{"formula": "TiV₄Al", "sg": "Cmmm", "xc": "r²SCAN", "mean atoms-in-molecules (AIM) charge on Ti [e]": 0.92, "mean atoms-in-molecules (AIM) charge on V [e]": -0.10, "mean atoms-in-molecules (AIM) charge on Al [e]": -0.51}
{"formula": "P₂TeO₇", "sg": "P-1", "xc": "r²SCAN", "elastic stiffness C44 [GPa]": 29.8, "elastic stiffness C55 [GPa]": 22.3, "elastic stiffness C66 [GPa]": 44.0, "elastic stiffness C14 [GPa]": -7.8, "elastic stiffness C15 [GPa]": 3.8, "elastic stiffness C16 [GPa]": -16.1}
{"formula": "tetragonal YOF", "sg": "P4/nmm", "xc": "r²SCAN", "E_f [eV/atom]": -4.10, "lab value": "YOF (R-3m): formation enthalpy = -1235 kJ/mol (powder, 298 K, oxide melt drop solution calorimetry)"}
{"formula": "antifluorite Na2S", "sg": "Fm-3m", "xc": "r²SCAN", "one-dimensional r.m.s. amplitude of vibration of sodium atoms at 0 K [Å]": 0.070, "one-dimensional r.m.s. amplitude of vibration of sulfur atoms at 0 K [Å]": 0.057}